Simulation summary

Crystal  Space group  System  Theory  Result  experimental value
Fr4Au4Se3S  Imm2  at 3 GPa  r2SCAN  lattice constant a 6.962 Å; lattice constant b 13.27 Å; lattice constant c 8.548 Å; density 8.194 g/cm³; mean distance to the nearest neighbour 2.773 Å; shortest distance from Se to its first shell of neighbours 2.427 Å  -
ScGeO  P4/nmm  -  r2SCAN  lattice constant a 3.711 Å; lattice constant c 6.809 Å  -
ZnB12O14(OH)10  P2_1/c  -  revPBE  lattice constant a 11.945 Å; lattice constant b 8.797 Å; lattice constant c 8.904 Å; cell angle β 101.78 degrees  -
Rb2KTlI4  P2/m  -  r2SCAN  lattice constant a 8.862 Å; lattice constant b 5.114 Å; lattice constant c 8.868 Å; density 4.039 g/cm³; mean distance to the nearest neighbour 3.590 Å; β of the conventional cell 109.4 °  -
Hf3NbAl8  Cm  Si-on-Al substitution (SiAl) (site 2 of 4), 1 in 24  r2SCAN  lattice constant a 9.021 Å; lattice constant b 5.210 Å; lattice constant c 9.020 Å; mean distance from the doped site to its 6 nearest neighbours 2.604 Å; change in volume per atom -0.627 %  -
SrCa3Hf4Sb8  R-3m  at 2 GPa  r2SCAN  lattice constant a 8.363 Å; lattice constant c 21.91 Å; density 7.115 g/cm³; mean distance to the nearest neighbour 2.962 Å; shortest distance from Sr to its first shell of neighbours 3.177 Å; longest distance from Sr to its first shell of neighbours 3.177 Å  -
LaCuOSe  P4/nmm  -  HSE06  lattice constant a 4.058 Å; lattice constant c 8.855 Å  a = 4.067, c = 8.797 Å (powder, X-ray diffraction)
In6Se3S2  R-3m  -  r2SCAN  lattice constant a 4.013 Å; lattice constant c 61.15 Å; density 5.782 g/cm³; mean distance to the nearest neighbour 2.805 Å  -
Y2FeC2  C2/m  -3% biaxial strain in the (001) plane  PBEsol  lattice constant a 10.44 Å; lattice constant b 4.822 Å; lattice constant c 6.752 Å; density 5.912 g/cm³; mean distance to the nearest neighbour 2.053 Å; shortest distance from C to its first shell of neighbours 1.837 Å  -
cubic Laves phase LuAl2  -  -  optB86b-vdW  lattice constant a 7.705 Å  a = 7.742 Å (powder XRD)
Cu2CdGeS3Te  Cm  Mn-on-Cu substitution (MnCu), 1 in 8  r2SCAN  lattice constant a 8.052 Å; lattice constant b 8.057 Å; lattice constant c 6.733 Å; mean distance from the doped site to its 4 nearest neighbours 2.476 Å; change in volume per atom 2.035 %  -
C16 Al2Cu  -  Li-on-Al substitution (LiAl), 3.12% Li  r2SCAN  lattice constant a 6.006 Å; lattice constant c 4.791 Å; mean distance from the doped site to its 15 nearest neighbours 2.917 Å; change in volume per atom 0.018 %  -